Zr3PtN (Cmcm); DFT-r2SCAN; cell volume per atom: 17.1 Å³ per atom
P$_{4}$O$_{7}$Se (P2$_{1}$/c); HSE06+D3; cell volume per atom: 15.9 Å³ per atom
TaIr (P4/mmm); PET-OMat-S (machine-learned potential); cell volume per atom: 16.1 Å³ per atom [observed: TaIr (Pmma): volume = 15.47 Å³/atom (diffraction)]
C$_{20}$H$_{20}$N$_{10}$NiO$_{2}$S$_{4}$ (P-1); r2SCAN+rVV10; cell volume per atom: 10.1 Å³ per atom
V$_{5}$Fe$_{6}$Al (Immm); DFT-r2SCAN; cell volume per atom: 12.5 Å³ per atom
Tb$_{3}$Au$_{3}$Sb$_{4}$ (I-43d); DFT-r2SCAN; cell volume per atom: 24.3 Å³ per atom
FeCo$_{3}$N (Pm-3m); DFT-r2SCAN; cell volume per atom: 10.3 Å³ per atom
IrCo$_{4}$ (I4/m); DFT-PBEsol; cell volume per atom: 11.1 Å³ per atom
bismuth telluride (P6$_{3}$mc); r2SCAN+D4; cell volume per atom: 35.6 Å³ per atom [observed: Bi2Te3 (R-3m): volume = 33.95 Å³/atom (diffraction)]
trinickel silicide (Pm-3m); GFN1-xTB (tight binding); cell volume per atom: 12.7 Å³ per atom
LaLuCu$_{2}$O$_{2}$Se$_{2}$ (P4mm), -2.4% uniaxial strain along [100]; DFT-PBEsol; cell volume per atom: 16.2 Å³ per atom
Th3AsTe3 (P21/m); r2SCAN+rVV10; cell volume per atom: 33.2 Å³ per atom